- La₃Sb₂Se (Immm): r2SCAN+rVV10 theoretical band gap 0.00 eV
- MgSb₂H₂F₁₄ (Pnma): DFT-r2SCAN electrons per atom (filled shells, Sb 5s) 0.6, band centre from the valence band top (filled shells, Sb 5s) -6.94 eV, electrons per atom (filled shells, Sb 5p) 0.8, band centre from the valence band top (filled shells, Sb 5p) -3.58 eV, electrons per atom (filled shells, H 1s) 0.2, band centre from the valence band top (filled shells, H 1s) -5.92 eV
- VPd₁₁ (Cmmm): DFT-r2SCAN nearest neighbours (Pd–Pd) 2.67 Å, nearest neighbours (V–Pd) 2.70 Å
- Cu₂HgSiTe₂S₂ (C2): DFT-r2SCAN electrons per atom (filled shells, Cu 3d) 9.8, band centre from the valence band top (filled shells, Cu 3d) -2.09 eV, electrons per atom (filled shells, Hg 5d) 10, band centre from the valence band top (filled shells, Hg 5d) -7.43 eV, electrons per atom (filled shells, Si 3p) 2.3, electrons per atom (filled shells, Te 5s) 1.8
- inverse Heusler Fe₂CuAl: DFT-HSE06 theoretical band gap 0.00 eV
- CsUO₃Cl (P2₁/m): DFT-r2SCAN highest phonon frequency 906 cm-1, highest longitudinal phonon frequency at gamma 906 cm-1, mean phonon frequency 253 cm-1, Debye temperature of the mean phonon frequency 485 K, widest phonon gap 164 cm-1, zero point energy 47.0 meV/atom
- Mn₅Sn₇ (I4mm): Meep, on r2SCAN contrast of the mask's dense lines 92.1 %, mask's difference in best focus between two pitches 14.0 nm
- Pd₂Au (I4/mmm): DFT-r2SCAN bulk modulus 175 GPa
- film of orthorhombic LaRh(010) on perovskite GdScO₃(001): r2SCAN+rVV10 shortest distance across 2.38 Å, interface dipole -0.219 eV
- Cu₆Zn₂Si (C2/m): DFT-r2SCAN states at the Fermi level 0.25 per eV per atom
- Na₂Ag₂HgCl₆ (C2/m): r2SCAN+rVV10 mean Bader charge (Na) 0.88 e, mean Bader charge (Ag) 0.63 e, mean Bader charge (Hg) 0.92 e, mean Bader charge (Cl) -0.66 e
- Ge₈Te₇Se (R3m): G0W0 with spin-orbit coupling theoretical band gap 0.52 eV
- CrFe₂Ni (I4/mmm): DFT-r2SCAN field gradient Vzz (Cr) -0.69 ×10²¹ V/m², field gradient's asymmetry (Cr) 0.00, quadrupole coupling size (Cr) 2.49 MHz, highest NQR line (Cr) 1.24 MHz, field gradient Vzz (Fe) 3.84 ×10²¹ V/m², field gradient's asymmetry (Fe) 0.00
- Ti₄V₂Si₃C₃ (C2/c): DFT-r2SCAN electrons per atom (filled shells, Ti 3d) 2.9, band centre from the Fermi level (filled shells, Ti 3d) -2.80 eV, electrons per atom (filled shells, V 3d) 3.9, band centre from the Fermi level (filled shells, V 3d) -2.75 eV, electrons per atom (filled shells, Si 3p) 2.9, band centre from the Fermi level (filled shells, Si 3p) -3.73 eV
- film of orthorhombic BaAg₂(011) on cubic Ni₃Ge(100): r2SCAN+rVV10 work of separation 2.43 J/m², shortest distance across 2.55 Å, contact potential -2.76 eV
- CaAu₅/GaN(000-1) Schottky junction: r2SCAN with HSE06 band edges (remark: this method failed its lab check) electron barrier 0.74 eV, hole barrier 2.42 eV
- NiFeTa₄O₁₂ (Cmmm): r2SCAN+U distance to the next valence band of its spin 0.99 eV
- GdPtSn (P-62m): DFT-r2SCAN magnetisation 1.27 T, spin polarisation at Fermi level 6 %
- Pt₂Zn₄GaSi (P-6): DFT-HSE06 density of states within about 0.4 eV of the Fermi level 0.122 states/eV per atom
- Tb₇RhBr₁₂ (R-3): r2SCAN+rVV10 volume 30.9 Å³ per atom
- Nb2Ru3Sn2 (R3m): MACE-MPA-0 (machine-learned potential) energy of formation -0.30 eV per atom
- BeSiSb₂ (I-42d): r2SCAN+rVV10 energy above hull 39 meV/atom, cohesive energy 3.53 eV/atom, density 4.79 g/cm³, formation energy with spin-orbit coupling 0.041 eV/atom
- KEr₂Cu₃Se₅ (Cmcm): DFT-r2SCAN electron density of states mass 0.60 m_e, effective density of conduction states at 300 K 1.2e+19 per cm³, distance to the next conduction band 0.03 eV, hole mass 0.64 m_e, hole density of states mass 0.90 m_e, effective density of valence states at 300 K 2.1e+19 per cm³
- CrFeNi₂ (P4/mmm): DFT-r2SCAN resistivity times mean free path along worst axis 29.7 ×10⁻¹⁶ Ω m²
- La₃SbO₃ (C2/m): DFT-r2SCAN r2SCAN gap without the coupling 0.99 eV
- La₂IrZn₂ (C2/m): DFT-r2SCAN absorption of a small sphere in water (400 to 700 nm) 17 μm²/μm³, absorption of a small sphere in water (700 to 1350 nm) 5.9 μm²/μm³
- TaNb₅N₁₀ (Cm): DFT-HSE06 hole mass (harmonic mean over directions) 0.553 m_e, highest zone-centre vibration of the computed cell 871.1 cm⁻¹, energy of mixing from Ta3N5 and Nb3N5 in the Cmcm structure 1.525 meV/atom
- Rb₂Cu₃F₈ (C2/m): DFT-r2SCAN distance to the next valence band of its spin 0.00 eV
- B2 CoFe (Pm-3m): DFT-PBEsol net moment 2.24 μB per atom [expt.: saturation moment per atom 2.42 μB (magnetization)]
- NpMoC₂ (Pnma): DFT-r2SCAN states at Fermi level with spin-orbit coupling 0.50 per eV per atom
- HfZrO₄ (Pc), vacancy on the Hf sublattice, ordered alloy: DFT-HSE06 (remark: v_Hf(0) can rearrange into a lower defect; the host may rearrange around v_Hf(0); v_Hf can rearrange into a lower defect) net spin moment (charge 0) 0 μB
- BaSbF₅ (Pbcm): DFT-HSE06 theoretical band gap 6.13 eV